Simulation summary

formula  symmetry  system  theory  calculated VBM–CBM gap [eV]  experiment
BeZnSi2P4  I-4  -  DFT-r2SCAN  1.6  -
C7H8Br2  P-1  -  DFT-HSE06  2.7  -
C54 TiGe2  Fddd  ε_biax = -1% in the (001) plane  optB86b-vdW  0.0  unstrained TiGe2 (Fddd): band gap 0 eV (metallic, no gap)
ordered BCl2I  Pm  -  DFT-HSE06  3.9  -
Ba2YCu4O8  Cmmm  -  DFT-r2SCAN  0.0  -
Hg2BrF  Cm  -  DFT-HSE06  2.6  -
GeNbSe6  C2/m  -  r2SCAN+rVV10  0.0  -
BaAg(SeO3)2  C2/c  -  DFT-HSE06  1.4  -
XeF2  I4/mmm  -  DSH+SOC  7.3  -
Mg4RhCu3  P4/mmm  -  DFT-r2SCAN  0.0  -
Co2CrS4  I-42m  -  PBEsol+DMFT  0.0  -
hexagonal BiPO4  P3121  -  DFT-HSE06  5.8  BiPO4 (P21/c): band gap 3.87 eV (powder, diffuse reflectance)
LiCuF2  R-3m  -  GW (G0W0@HSE06)  4.4  -
C2H6AlBr3Te  Pbcm  -  r2SCAN+rVV10  3.9  -
Ag2TcBr6  R-3  -  DFT-HSE06  2.0  -
VPd6Au2  C2/m  +4.5% shear strain between [001] and [010]  PBEsol+DMFT  0.0  -